Computed values

monoclinic Sc₁₀O₆Se₉ (space group C2/m, #12), temperature: 300 by r²SCAN+rVV10 → largest eigenvalue of κ_lat (r2SCAN, phonon BTE, T = 300 K) 4.87 W/(m·K), Tr(κL)/3 of the isotopically pure material at 300 K (BTE, r2SCAN functional) 4.69 W/(m·K), four-phonon (4ph) share of scattering among the phonons responsible for heat transport at 300 K from the Peierls–Boltzmann equation in r2SCAN 3.8 %, MFP below which phonons contribute 50% of κ_lat at 300 K (r²SCAN, BTE) 50.4 nm, κL along a at 300 K (BTE, r2SCAN) 4.72 W/(m·K), component of the lattice thermal conductivity tensor along b at 300 K (DFT-r2SCAN, BTE) 4.40 W/(m·K)
tetragonal BeAl₂S₄ (space group I4̄, #82), temperature: 300 by r2SCAN meta-GGA → largest eigenvalue of κ_lat (r2SCAN, phonon BTE, T = 300 K) 27.27 W/(m·K), Tr(κL)/3 of the isotopically pure material at 300 K (BTE, r2SCAN functional) 24.54 W/(m·K), four-phonon (4ph) share of scattering among the phonons responsible for heat transport at 300 K from the Peierls–Boltzmann equation in r2SCAN 4.4 %, MFP below which phonons contribute 50% of κ_lat at 300 K (r²SCAN, BTE) 109.2 nm, κL along a at 300 K (BTE, r2SCAN) 22.63 W/(m·K), component of the lattice thermal conductivity tensor along b at 300 K (DFT-r2SCAN, BTE) 22.63 W/(m·K)
orthorhombic CsRbCdSnTe₄ (space group Fdd2, #43), temperature: 300 by r²SCAN+rVV10 → largest eigenvalue of κ_lat (r2SCAN, phonon BTE, T = 300 K) 0.38 W/(m·K), Tr(κL)/3 of the isotopically pure material at 300 K (BTE, r2SCAN functional) 0.27 W/(m·K), four-phonon (4ph) share of scattering among the phonons responsible for heat transport at 300 K from the Peierls–Boltzmann equation in r2SCAN 21.1 %, MFP below which phonons contribute 50% of κ_lat at 300 K (r²SCAN, BTE) 4.9 nm, κL along a at 300 K (BTE, r2SCAN) 0.38 W/(m·K), component of the lattice thermal conductivity tensor along b at 300 K (DFT-r2SCAN, BTE) 0.20 W/(m·K)
orthorhombic Cu₂SiS₃ (space group Cmc2₁, #36) by r2SCAN meta-GGA → largest eigenvalue of κ_lat (r2SCAN, phonon BTE, T = 300 K) 6.46 W/(m·K), increase in κL from natural abundance to isotopically pure at 300 K in r2SCAN 0.46 %
Ac2O3 (space group Cmcm), temperature: 300 by r2SCAN meta-GGA → largest eigenvalue of κ_lat (r2SCAN, phonon BTE, T = 300 K) 3.53 W/(m·K), Tr(κL)/3 of the isotopically pure material at 300 K (BTE, r2SCAN functional) 2.64 W/(m·K), four-phonon (4ph) share of scattering among the phonons responsible for heat transport at 300 K from the Peierls–Boltzmann equation in r2SCAN 9.3 %, MFP below which phonons contribute 50% of κ_lat at 300 K (r²SCAN, BTE) 21.0 nm, κL along a at 300 K (BTE, r2SCAN) 3.53 W/(m·K), component of the lattice thermal conductivity tensor along b at 300 K (DFT-r2SCAN, BTE) 1.95 W/(m·K)
CuAu-ordered Ga₀.₅Al₀.₅N, temperature: 300, grain: 20 by r2SCAN meta-GGA → largest eigenvalue of κ_lat (r2SCAN, phonon BTE, T = 300 K) 158.43 W/(m·K), Tr(κL)/3 of the isotopically pure material at 300 K (BTE, r2SCAN functional) 154.72 W/(m·K), four-phonon (4ph) share of scattering among the phonons responsible for heat transport at 300 K from the Peierls–Boltzmann equation in r2SCAN 2.1 %, MFP below which phonons contribute 50% of κ_lat at 300 K (r²SCAN, BTE) 326.4 nm, κL along a at 300 K (BTE, r2SCAN) 158.43 W/(m·K), component of the lattice thermal conductivity tensor along b at 300 K (DFT-r2SCAN, BTE) 158.43 W/(m·K)
cubic Rb₃Ba₄AgHf₄Nb₄O₂₄ (space group P4̄3m, #215), temperature: 300 by r2SCAN meta-GGA → largest eigenvalue of κ_lat (r2SCAN, phonon BTE, T = 300 K) 3.77 W/(m·K), Tr(κL)/3 of the isotopically pure material at 300 K (BTE, r2SCAN functional) 3.79 W/(m·K), four-phonon (4ph) share of scattering among the phonons responsible for heat transport at 300 K from the Peierls–Boltzmann equation in r2SCAN 13.6 %, MFP below which phonons contribute 50% of κ_lat at 300 K (r²SCAN, BTE) 7.4 nm, κL along a at 300 K (BTE, r2SCAN) 3.77 W/(m·K), component of the lattice thermal conductivity tensor along b at 300 K (DFT-r2SCAN, BTE) 3.77 W/(m·K)
tetragonal Cu₂ZnSiTe₄ (space group I4̄, #82), temperature: 300 by r2SCAN meta-GGA → largest eigenvalue of κ_lat (r2SCAN, phonon BTE, T = 300 K) 7.74 W/(m·K), Tr(κL)/3 of the isotopically pure material at 300 K (BTE, r2SCAN functional) 7.83 W/(m·K), four-phonon (4ph) share of scattering among the phonons responsible for heat transport at 300 K from the Peierls–Boltzmann equation in r2SCAN 14.0 %, MFP below which phonons contribute 50% of κ_lat at 300 K (r²SCAN, BTE) 127.5 nm, κL along a at 300 K (BTE, r2SCAN) 7.74 W/(m·K), component of the lattice thermal conductivity tensor along b at 300 K (DFT-r2SCAN, BTE) 7.74 W/(m·K)
monoclinic Mn₇F₁₆ (space group C2/m, #12), temperature: 300 by r2SCAN meta-GGA (remark: without scattering by electrons or spins) → largest eigenvalue of κ_lat (r2SCAN, phonon BTE, T = 300 K) 2.88 W/(m·K), Tr(κL)/3 of the isotopically pure material at 300 K (BTE, r2SCAN functional) 2.43 W/(m·K), κL along a at 300 K (BTE, r2SCAN) 2.76 W/(m·K), component of the lattice thermal conductivity tensor along b at 300 K (DFT-r2SCAN, BTE) 2.62 W/(m·K), lattice thermal conductivity along [001] at 300 K obtained by solving the BTE with r2SCAN force constants 1.86 W/(m·K)
cubic ZnTe, temperature: 300 by r²SCAN+rVV10 → largest eigenvalue of κ_lat (r2SCAN, phonon BTE, T = 300 K) 20.58 W/(m·K), Tr(κL)/3 of the isotopically pure material at 300 K (BTE, r2SCAN functional) 21.53 W/(m·K), four-phonon (4ph) share of scattering among the phonons responsible for heat transport at 300 K from the Peierls–Boltzmann equation in r2SCAN 26.5 %, MFP below which phonons contribute 50% of κ_lat at 300 K (r²SCAN, BTE) 446.8 nm, κL along a at 300 K (BTE, r2SCAN) 20.58 W/(m·K), component of the lattice thermal conductivity tensor along b at 300 K (DFT-r2SCAN, BTE) 20.58 W/(m·K); vs experiment: thermal conductivity = 13.21 W/(m K) (295 K, photopyroelectric diffusivity and effusivity)
CsNbWTe4 (space group Pbcm), temperature: 300 by r2SCAN meta-GGA → largest eigenvalue of κ_lat (r2SCAN, phonon BTE, T = 300 K) 2.64 W/(m·K), Tr(κL)/3 of the isotopically pure material at 300 K (BTE, r2SCAN functional) 1.96 W/(m·K), four-phonon (4ph) share of scattering among the phonons responsible for heat transport at 300 K from the Peierls–Boltzmann equation in r2SCAN 9.3 %, MFP below which phonons contribute 50% of κ_lat at 300 K (r²SCAN, BTE) 24.4 nm, κL along a at 300 K (BTE, r2SCAN) 2.62 W/(m·K), component of the lattice thermal conductivity tensor along b at 300 K (DFT-r2SCAN, BTE) 0.50 W/(m·K)
tetragonal In₂GeTe (space group I4̄2d, #122) by r²SCAN+rVV10 → largest eigenvalue of κ_lat (r2SCAN, phonon BTE, T = 300 K) 5.66 W/(m·K)